Within DFT-r2SCAN, intermetallic Ti4MnAg3 (space group P4/mmm, No. 123) is found to have a D(E) averaged from about 0.2 eV below to about 0.2 eV above EF of 0.726 states/eV per atom, a spin polarisation of the electronic states near the Fermi level of 5.24 % and a largest local spin magnetic moment μ_spin of 1.005 μB.
copper indium diselenide (space group R-3m, No. 166) was studied in mBEEF, where its D(E) averaged from about 0.2 eV below to about 0.2 eV above EF equals 0.454 states/eV per atom and its average Fermi velocity equals 4.286 10⁵ m/s.
Within DFT-PBEsol, intermetallic HfAu2Ga (space group P4/mmm, No. 123) is found to have a D(E) averaged from about 0.2 eV below to about 0.2 eV above EF of 0.618 states/eV per atom, an average Fermi velocity of 5.614 10⁵ m/s, an orientationally averaged unscreened plasma frequency of 6.314 eV, an intraband plasma energy for polarisation parallel to the basal plane of 6.870 eV, a Drude ħω_p (c-axis component) of 5.021 eV and a (ρλ)_avg over directions of 8.683 10⁻¹⁶ Ω m².
Within v2-sregTM, the tin manganese telluride Sn2MnTe4 (space group R-3m, No. 166) (on the lattice of Ge2MnTe4) is found to have a D(E) averaged from about 0.2 eV below to about 0.2 eV above EF of 0.392 states/eV per atom, a spin polarisation of the electronic states near the Fermi level of 42.94 % and a largest local spin magnetic moment μ_spin of 3.773 μB.
intermetallic LuAl2 (space group P6/mmm, No. 191) was studied in mBEEF, where its D(E) averaged from about 0.2 eV below to about 0.2 eV above EF equals 0.367 states/eV per atom and its average Fermi velocity equals 6.405 10⁵ m/s.
BaZn2Bi2 (space group I4/mmm) (+1.5% uniaxial strain along [110], other dimensions held) was studied in DFT-r2SCAN, where its D(E) averaged from about 0.2 eV below to about 0.2 eV above EF equals 0.250 states/eV per atom and its uniaxial tensile stress (negative in compression) equals 0.783 GPa.
Within v2-sregTM, intermetallic CoAuIn3 (space group P3m1, No. 156) is found to have a D(E) averaged from about 0.2 eV below to about 0.2 eV above EF of 0.357 states/eV per atom.
intermetallic IrCu2Al4 (space group Cmmm, No. 65) (at 1.5 GPa) was studied in v2-sregTM, where its D(E) averaged from about 0.2 eV below to about 0.2 eV above EF equals 0.244 states/eV per atom.
the titanium zirconium vanadium nitride TiZrV2N4 (space group P3m1, No. 156) (on the lattice of TiNbV2N4) was studied in DFT-HSE06, where its D(E) averaged from about 0.2 eV below to about 0.2 eV above EF equals 0.339 states/eV per atom.
La3P2Te (space group Immm, No. 71) was studied in AM05, where its D(E) averaged from about 0.2 eV below to about 0.2 eV above EF equals 0.324 states/eV per atom.
Within DFT-r2SCAN, Ge2Si (space group I4/mcm) is found to have a D(E) averaged from about 0.2 eV below to about 0.2 eV above EF of 0.363 states/eV per atom.
Within DFT-r2SCAN, intermetallic LaAu2Zn3 (space group P6/mmm, No. 191) (on the lattice of LaRh2Zn3) is found to have a D(E) averaged from about 0.2 eV below to about 0.2 eV above EF of 0.518 states/eV per atom, an orientationally averaged unscreened plasma frequency of 5.990 eV, an intraband plasma energy for polarisation parallel to the basal plane of 5.311 eV, a Drude ħω_p (c-axis component) of 7.156 eV, a (ρλ)_avg over directions of 10.38 10⁻¹⁶ Ω m² and an ab-plane ρ × λ of 12.31 10⁻¹⁶ Ω m².
Within v2-sregTM, Ti3S4Te2 (space group P3m1, No. 156) is found to have a D(E) averaged from about 0.2 eV below to about 0.2 eV above EF of 0.388 states/eV per atom.
Within SG4, intermetallic Mn5CoNi (space group R3m, No. 160) (+2% biaxial strain in the (0001) plane) is found to have a D(E) averaged from about 0.2 eV below to about 0.2 eV above EF of 1.520 states/eV per atom.
The (110) surface plane of tantalum molybdenum nitride TaMoN (space group P4/nmm, No. 129) (8.7 Å film) was studied in DFT-PBEsol, where its D(E) averaged from about 0.2 eV below to about 0.2 eV above EF equals 0.476 states/eV per atom.
Within DFT-r2SCAN, a (100) film of WMoCr (about 9 Å thick (on the ordered crystal's own axes)) is found to have a D(E) averaged from about 0.2 eV below to about 0.2 eV above EF of 0.856 states/eV per atom.
intermetallic Ta3In (space group Pm-3n, No. 223) (at 6 GPa) was studied in DFT (LDA), where its D(E) averaged from about 0.2 eV below to about 0.2 eV above EF equals 1.406 states/eV per atom.
Within DFT (LDA), Au4Ag3 (space group I4/mmm) is found to have a D(E) averaged from about 0.2 eV below to about 0.2 eV above EF of 0.308 states/eV per atom.
Within DFT-r2SCAN, copper chromium diselenide (space group R3m, No. 160) (at 10 GPa) is found to have a D(E) averaged from about 0.2 eV below to about 0.2 eV above EF of 0.057 states/eV per atom, a spin polarisation of the electronic states near the Fermi level of 83.62 % and a largest local spin magnetic moment μ_spin of 2.939 μB.
Measurements on TaCo2Al (Fm-3m) find an ordered moment of 0.75 μB (for Co). intermetallic TaCo2Al (space group Fm-3m, No. 225) was studied in r2SCAN+SOC, where its D(E) averaged from about 0.2 eV below to about 0.2 eV above EF equals 0.211 states/eV per atom, its largest local spin magnetic moment μ_spin equals 1.161 μB and its maximum on-site orbital magnetic moment (absolute value) equals 0.046 μB.
Within DFT-PBEsol, YSn2 (space group Cmcm) (+2.4% biaxial strain in the (001) plane, other dimensions held) is found to have a D(E) averaged from about 0.2 eV below to about 0.2 eV above EF of 0.469 states/eV per atom, a strain energy per atom of 12.34 meV atom⁻¹ and a direction-averaged in-plane stress σip (positive for tension) of 3.128 GPa.
Within DFT (LDA), Sr2GaSbP (space group P21/m, No. 11) is found to have a D(E) averaged from about 0.2 eV below to about 0.2 eV above EF of 0.404 states/eV per atom.
RbMoTeO6 (space group P312, No. 149) (+1% uniaxial strain along [0001]) was studied in DFT-HSE06, where its D(E) averaged from about 0.2 eV below to about 0.2 eV above EF equals 0.168 states/eV per atom.
2H-niobium disulfide (+1.5% biaxial strain in the (0001) plane) was studied in rev-vdW-DF2, where its D(E) averaged from about 0.2 eV below to about 0.2 eV above EF equals 0.959 states/eV per atom, its strain energy per atom equals 5.833 meV atom⁻¹ and its direction-averaged in-plane stress σip (positive for tension) equals 3.389 GPa.